DFT results

| Compound | Space group | Case | Method | Remark | Result | observed |
|---|---|---|---|---|---|---|
| Pm-3m BaZrO3(100) on Pm-3m UO3(100) | - | - | r2SCAN+rVV10 | - | work of separation 1.52 J m⁻²; smallest cross-interface atomic separation 2.18 angstrom; interfacial dipole energy -3.62 eV | - |
| Ga4Sb3P | P-43m | - | DFT (LDA) | without LO-TO splitting | top zone-centre optical mode 318 cm^-1 | - |
| Lu<sub>3</sub>Y<sub>13</sub>O<sub>24</sub> | C2 | - | DFT (r2SCAN) | - | powder SHG coefficient 0.18 pm/V; largest second-harmonic generation d coefficient for all-parallel polarisations 0.26 pm/V; Miller δ 0.008 pm/V | - |
| Tb<sub>3</sub>Cu<sub>4</sub>Si<sub>4</sub> | Immm | - | DFT (r2SCAN) | - | unscreened plasma frequency 3.2 eV; v<sub>F</sub>,rms 0.57 ×10⁶ m/s; N(E<sub>F</sub>) for both spins 0.20 per eV per atom; EPC constant λ 0.17; transport electron-phonon coupling constant 0.19; energy below which phonons contribute 50% of the transport coupling constant λ<sub>tr</sub> 16 meV | - |
| BaIrGe | P4/nmm | under biaxial strain of -3% in the (001) plane | DFT-PBEsol | without LO-TO splitting | top zone-centre optical mode 250 cm^-1 | - |
| orthorhombic BaTiO<sub>3</sub> (010)/tetragonal ZnSiAs<sub>2</sub> (110) heterointerface | - | - | r2SCAN+rVV10 with HSE06 band edges | - | valence band discontinuity ΔE<sub>v</sub> (positive if higher in BaTiO<sub>3</sub>) -3.41 eV; conduction band discontinuity ΔE<sub>c</sub> (positive if higher in BaTiO<sub>3</sub>) -1.59 eV | - |
| TmPt3 | Pm-3m | - | DFT (r2SCAN) | - | d<sub>NN</sub>(Tm–Pt) 2.87 angstrom | - |
| RbSrZnCl<sub>5</sub> | C2/c | - | r2SCAN+rVV10 | - | size of the Sr NMR quadrupolar coupling C<sub>Q</sub> 52.2 MHz; maximum strontium nuclear quadrupole resonance (NQR) frequency 8.67 MHz; principal EFG component V<sub>zz</sub> at the Zn site 1.20 ×10²¹ V/m²; Zn quadrupolar asymmetry parameter η<sub>Q</sub> 0.88; size of the Zn NMR quadrupolar coupling C<sub>Q</sub> 3.53 MHz; maximum zinc nuclear quadrupole resonance (NQR) frequency 0.950 MHz | - |
| V2Al | I4/mmm | - | DFT (r2SCAN) | - | bulk modulus 126 GPa | - |
| ilmenite-type ZnTiO<sub>3</sub> | R-3 | - | DFT (r2SCAN) | - | formation energy per atom -2.66 eV per atom | formation enthalpy -309.1 kcal/mol (298 K) |
| AgCuZnSiS<sub>4</sub> | I-4 | - | DFT-PBEsol | - | C<sub>13</sub> 70.69 GPa; C<sub>33</sub> 108.5 GPa; C<sub>44</sub> 37.86 GPa; ν (Hill average) 0.346; longitudinal wave speed c<sub>L</sub> in a polycrystal 5.273 km s⁻¹; transverse elastic wave velocity in the polycrystal 2.559 km s⁻¹ | - |
| SiB<sub>6</sub> | R-3m | - | DFT (r2SCAN) | - | Si 3p orbital occupancy per atom 2.2; centroid of the occupied Si 3p PDOS (E<sub>F</sub> = 0) -2.62 eV; B 2p orbital occupancy per atom 2.4; centroid of the occupied B 2p PDOS (E<sub>F</sub> = 0) -4.30 eV | - |
| BaV<sub>2</sub>O<sub>6</sub> | Ccce | - | G0W0 with spin-orbit coupling | - | theoretical band-gap energy 4.17 eV | - |
| Ti<sub>4</sub>GaGeN<sub>2</sub> | P-6m2 | - | DFT (r2SCAN) | - | Ti 3d partial density of states at the Fermi level per eV per Ti atom 0.76; Ga 4s partial density of states at the Fermi level per eV per Ga atom 0.006; Ga 4p partial density of states at the Fermi level per eV per Ga atom 0.15; Ge 4s partial density of states at the Fermi level per eV per Ge atom 0.010; Ge 4p partial density of states at the Fermi level per eV per Ge atom 0.19; N 2p partial density of states at the Fermi level per eV per N atom 0.044 | - |
| Ge4Se3S | P-1 | - | GW (G0W0@r2SCAN) | - | theoretical band-gap energy 1.61 eV | GeS0.25Se0.75 (alloy, Pnma): band gap 1.27 eV (nanostructure, diffuse reflectance) |
| NiHf<sub>2</sub>N<sub>2</sub> | I4/mmm | - | DFT (r2SCAN) | metallic, and in good metals electrons carry most of the heat | Pugh's ductility index (B/G) 1.69; longitudinal speed of sound 6.05 km s⁻¹; transverse sound velocity 3.48 km s⁻¹; average sound speed v<sub>avg</sub> 3.86 km s⁻¹; Debye temperature (Θ<sub>D</sub>) 507 K; minimum phonon thermal conductivity 1.4 W/(m K) | - |
| Pd4Cu3Ag2 | C2/m | - | DFT (r2SCAN) | - | unscreened free-electron (Drude) plasma energy 5.66 eV; minimum unscreened plasma energy over polarizations 5.36 eV; Q<sub>LSP</sub> (−ε′/ε″) at 633 nm 0.49; solar energy absorption of an opaque layer 35 %; fraction of daylight transmitted by a 10-nm-thick film 29 %; hyperbolic window width 0.00 eV | - |
| LiLaSn<sub>2</sub>O<sub>6</sub> | R3 | - | DFT-PBEsol | - | C<sub>13</sub> 88.06 GPa; C<sub>33</sub> 204.9 GPa; C<sub>44</sub> 64.10 GPa; ν (Hill average) 0.293; longitudinal wave speed c<sub>L</sub> in a polycrystal 5.862 km s⁻¹; transverse elastic wave velocity in the polycrystal 3.169 km s⁻¹ | - |
| In<sub>2</sub>Ga<sub>3</sub>As<sub>4</sub>Sb | R3m | +2% (0001) biaxial strain, out-of-plane dimension fixed | DFT (r2SCAN) | - | lowest zone-center optical phonon frequency (negative if imaginary) 32.24 cm^-1 | - |
| MnAu2Ga | Fm-3m | on the lattice of MnCu2Ga | HSEsol | - | theoretical band-gap energy 0.00 eV | - |
| CdHg7S5Se3 | P3m1 | - | SevenNet-0 (machine-learned potential) | - | formation energy per atom -0.22 eV per atom | - |
| AlB2-type MnB<sub>2</sub> | - | shear strain of +2.25% between the [1-100] and [0001] directions | PBEsol+DMFT | - | theoretical band-gap energy 0.00 eV | unstrained MnB2 (P6/mmm): band gap 0 eV (a metal, no gap) |
| SrNiZrS<sub>3</sub> | Cmcm | - | DFT (r2SCAN) | - | Pugh's ductility index (B/G) 2.03; longitudinal speed of sound 5.29 km s⁻¹; transverse sound velocity 2.88 km s⁻¹; average sound speed v<sub>avg</sub> 3.22 km s⁻¹; Debye temperature (Θ<sub>D</sub>) 356 K; minimum phonon thermal conductivity 0.85 W/(m K) | - |
| ZrSi2O6 | C2/m | - | hybrid DFT (HSE06) | - | theoretical min. direct gap 5.566 eV | - |